Computed values

| crystal | space group | case | method | volume per atom [Å³/atom] | expt. |
|---|---|---|---|---|---|
| orthorhombic As4CaFeLa | Fmm2 | - | r²SCAN | 23.3 | - |
| MgGeN2 | R3m | +1.2% biaxial strain in the (0001) plane | PET-MAD-S 1.6 (machine-learned potential) | 12.2 | - |
| tetragonal NiSb3Zr2 | P-4m2 | treated as non-magnetic | r²SCAN | 21.7 | - |
| TiAl2 | P-3m1 | - | GGA-PBE | 16.7 | TiAl2 (Cmmm): volume 16.09 Å³/atom (diffraction) |